Q: What does DFT (r2SCAN) give for Ti₃CoBe₂Al₃ intermetallic (P-62m)?
A: The density is 4.10 g cm⁻³, the E_compound − E_competing phases is 19 meV/atom, the atomisation energy per atom is 4.53 eV per atom and the Fermi-level density of states is 0.34 per eV per atom.

Task: estimate the PET-OMat-S+D3(BJ) (machine-learned potential) result for a 2D sheet of Sb₂Te₃ (Pnma) (1 layer).
Answer: cleavage energy E_cl 0.43 J/m²

Experimentally, NaO2 (Pnnm) has a density of 2.25 g/cm³ (marcasite type (III), below -77 C).
Task: estimate the DFT (r2SCAN) result for sodium oxide (NaO₂) (Pnnm).
Answer: density 2.31 g cm⁻³ and atomisation energy per atom 3.11 eV per atom

Task: estimate the r2SCAN+U+rVV10 fit to orders result for CrVO4 (Cc).
Answer: magnon bandwidth from energy mapping 32 meV, Curie-Weiss temperature from energy mapping 103 K and spin stiffness D (fit to magnetic orderings) 45 meV Å²

Q: What does r2SCAN+D4 give for copper mercury iodide (Cu₂HgI₄) (I-4)?
A: The net spin moment is 0.00 μB per atom.

Q: What does revPBE give for AlB2-type ZrB₂?
A: The density of states within about 0.2 eV of the Fermi energy is 0.104 states/eV per atom.

Task: estimate the DFT (r2SCAN) result for MnWN2 (R3m).
Answer: density 10.94 g cm⁻³ and atomisation energy per atom 5.82 eV per atom

Q: What does DFT (PBE) give for magnesium rhodium hydride (MgRh₇H₂) (Fm-3m)?
A: The V/N is 11.9 A^3/atom.

Task: estimate the r2SCAN with spin-orbit coupling result for NaGe₂H₂(OH) (P-3m1).
Answer: VB-edge spin splitting Δ_v from r2SCAN 0.000 meV, Rashba spin-orbit coupling strength at the top of the valence band in r2SCAN 0.00 eV Å, conduction-band-edge spin splitting calculated with r²SCAN 0.000 meV, Rashba parameter at the conduction band minimum (r2SCAN) 0.00 eV Å and valley splitting Δ_v of the valence band edge at the r²SCAN level 0.000 meV

Task: estimate the WC result for the (101) surface of φ-AgIn2 (I4/mcm) (11.2 Å film) (remark: doubtful: it includes the strain energy of another functional's geometry).
Answer: γ_surf 0.68 J/m²

Q: What does self-consistent phonons (a learned potential corrected by r2SCAN+rVV10, on DFT's structure as the potential relaxed it when warm) give for rubidium magnesium antimonide (RbMgSb) (P4/nmm) (temperature: 300)?
A: The minimum static SCPH frequency in the supercell at 300 K with a machine-learned potential corrected to r2SCAN is 20 cm⁻¹, the lowest cell-doubling ω_static (SCPH, 300 K, r2SCAN-corrected MLP) is 20 cm⁻¹, the static frequency of the lowest-lying zone-centre optic mode at 300 K by SCPH with an interatomic potential corrected to the r2SCAN level is 63 cm⁻¹, the degree of anharmonicity at 300 K (SCPH, machine-learned potential corrected to r2SCAN+rVV10) is 0.22, the SCPH atomic volume at 300 K using an r2SCAN-corrected potential is 34.03 A^3/atom and the F_vib(300 K, SCPH, r2SCAN-corrected MLIP) is -49.0 meV/atom.

Task: estimate the PBE+D3(BJ) result for Mo₄S₅Se₃ (Pm) (Pm order with 55% unlike pairs).
Answer: E_f -0.89 eV per atom

Task: estimate the revPBE result for HfZrNbN3 (Imm2) (+0.75% biaxial strain in the (100) plane).
Answer: density of states within about 0.2 eV of the Fermi energy 0.344 states/eV per atom, total energy per atom referenced to zero strain 2.154 meV/atom and average in-plane stress (σ_xx + σ_yy)/2 (tensile > 0) 3.584 GPa

Experimentally, TaTe2 (C2/m) has a volume of 26.32 Å³/atom (diffraction).
Q: What does r2SCAN+D3(BJ) give for 1T'-TaTe₂ (C2/m)?
A: The V/N is 26.5 A^3/atom.

Q: What does DFT (r2SCAN) give for rubidium barium niobium oxide (Rb₂BaNb₂O₇) (C2/m)?
A: The density is 5.41 g cm⁻³, the E_compound − E_competing phases is -31 meV/atom and the atomisation energy per atom is 5.88 eV per atom.

Q: What does DFT (r2SCAN) give for calcium tin nitride (Ca₂SnN₂) (Cmce)?
A: The net spin moment is 0.00 μB per atom.